Computed values

crystal & symmetry & system & experiment & theory & remark & result \\
\hline
Sr4NiGa3 & Pmm2 & - & - & r²SCAN & - & width of the hyperbolic region 0.00 eV; average interband contribution to Im(ε) in the 800–2500 nm range 25 \\
KAuTe & P63/mmc & - & - & HSE06 & - & calculated band gap 0.0 eV \\
KBiO3 & Pn-3 & - & - & r²SCAN & - & ΔE$_{hull}$ 6 meV atom⁻¹; cohesive energy 3.61 eV atom⁻¹; crystal density 5.83 g/cm3; formation enthalpy with spin-orbit coupling -1.191 eV atom⁻¹ \\
Zn2STe & R3m & - & - & PET-MAD-S 1.6 (machine-learned potential) & - & ΔE$_{f}$ -0.7 eV atom⁻¹ \\
Ca2MnGaS5 & Cmc21 & at 300 K & - & r²SCAN & - & median free path of the heat carriers 10 nm; median heat-carrier speed 2.1 km/s; median phonon lifetime (heat-carrying modes) 4.8 ps \\
tetragonal Y$_{2}$Pd$_{3}$PtAl$_{4}$ & P$\bar{4}$m2, no. 115 & - & - & r²SCAN & - & shear modulus μ 22.6 GPa; Young's modulus of elasticity 63.8 GPa; Poisson's ratio (μ) 0.41; crystal density 7.24 g/cm3; hydrostatic bulk modulus 117 GPa; universal anisotropic index 1.7 \\
rhombohedral Sc$_{2}$CrVO$_{6}$ & R3, no. 146 & at a temperature of 300 K & - & r²SCAN+U & - & phonon frequency at 50% of cumulative κ$_{lat}$ (grain size 100 nm) 129 cm⁻¹; phonon frequency at 90% of cumulative κ$_{lat}$ (grain size 100 nm) 283 cm⁻¹ \\
monoclinic GaTiSe$_{3}$ & P2$_{1}$/m, no. 11 & - & - & r²SCAN+rVV10 & - & g(E$_{F}$) 0.17 per eV per atom \\
tetragonal InGa$_{2}$BSb$_{4}$ & P$\bar{4}$m2, no. 115 & - & - & MACE-MPA-0 (machine-learned potential) & - & bulk modulus 52 GPa \\
monoclinic MnFePd$_{3}$Ni$_{3}$ & C2/m, no. 12 & - & - & HSE06 & doubtful: the cell isn't fully relaxed & longitudinal wave velocity of the polycrystalline aggregate 3.635 km/s; transverse acoustic velocity v$_{T}$ in polycrystalline form 1.802 km/s; elastic Debye temperature θ$_{D}$ 251.0 K \\
orthorhombic HgZn$_{3}$Te$_{4}$ & Pmm2, no. 25 & - & - & optB88-vdW & - & calculated band gap 0.5 eV \\
monoclinic Au$_{2}$HfTe$_{3}$ & C2/m, no. 12 & - & - & r²SCAN+rVV10 & - & average QTAIM atomic volume of Au 24.3 Å³; average QTAIM atomic volume of Hf 14.6 Å³; average QTAIM atomic volume of Te 32.6 Å³ \\
monoclinic C$_{12}$H$_{8}$Cl$_{2}$N$_{2}$Pb & C2/c, no. 15 & - & - & r²SCAN+rVV10 & - & effective hole mass along a direction tilted 28° from the normal to the a–b plane 2.0 m₀; hole effective mass along b 4.9 m₀; effective mass of holes in a direction inclined at 4° to [10$\bar{1}$] 18 m₀ \\
TiIr$_{3}$ (100)/Mg$_{3}$NF$_{3}$ (100) stack & - & - & - & r²SCAN+rVV10 & - & closest atomic contact across the interface 2.00 Å; interfacial dipole energy 2.23 eV \\
C15 LaPt2 & Fd-3m & - & - & PBE & - & ΔE$_{f}$ -1.1 eV atom⁻¹ \\
CuInS2 & P1 & - & CuInS2 (I-42d): formation enthalpy = -222 kJ/mol, or -0.574 eV per atom (from 902 to 1,110 K, by Knudsen-cell mass spectrometry) & r²SCAN & - & ΔE$_{f}$ -0.6 eV atom⁻¹ \\
monoclinic NiVO$_{4}$ & C2/c, no. 15 & - & - & r²SCAN+U & - & calculated min. direct gap 0.73 eV \\
orthorhombic YWB$_{4}$ & Pbam, no. 55 & B_W + W_B antisite pair, charge: 0 & - & r²SCAN & ends as another defect, in which an exchanged atom lies far from the site that it was given & close anti-site pair energy 6.50 eV \\
Fe2SeS2 & C2/m & - & - & r²SCAN+rVV10 & - & ΔE$_{f}$ -0.4 eV atom⁻¹ \\
rhombohedral Rb$_{3}$Dy$_{3}$HfS$_{8}$ & R$\bar{3}$m, no. 166 & - & - & r²SCAN+rVV10 shifted to the HSE06 gap & 4f levels left out & threshold energy for direct absorption of 1 per micrometer 3.38 eV; calculated absorption edge offset above E$_{g}$ 0.54 eV; threshold energy for direct absorption of 10 per micrometer 3.76 eV; optical absorption coefficient for vertical transitions at a wavelength of 589 nm 0.00 per μm; theoretical maximum power conversion efficiency of a 0.5 μm thick solar cell from direct absorption 2.1 % \\
BiGa3(BO3)4 & R32 & - & - & r²SCAN & - & rms thermal displacement of O atoms parallel to c at 298 K 0.090 Å; u$_{rms}$,⊥c(O, 298 K) 0.074 Å \\
tetragonal K$_{2}$PtNpO$_{6}$ & I4/mmm, no. 139 & - & - & r²SCAN & - & electric field gradient V$_{zz}$ at K -0.02 ×10²¹ V/m² \\
orthorhombic Zn$_{2}$SnSeSCl$_{4}$ & Pmm2, no. 25 & - & - & r²SCAN+rVV10 & - & bulk modulus 23 GPa \\
tetragonal MgBeTe$_{2}$ & I$\bar{4}$2d, no. 122 & hole transport & - & HSE06+SOC & - & Seebeck coefficient at 600 K and a carrier concentration of 1e+18 cm⁻³ 583 μV/K; Seebeck coefficient at 600 K and a carrier concentration of 1e+19 cm⁻³ 386 μV/K; Seebeck coefficient at 600 K and a carrier concentration of 1e+20 cm⁻³ 201 μV/K; Seebeck coefficient at 600 K and a carrier concentration of 1e+21 cm⁻³ 71 μV/K \\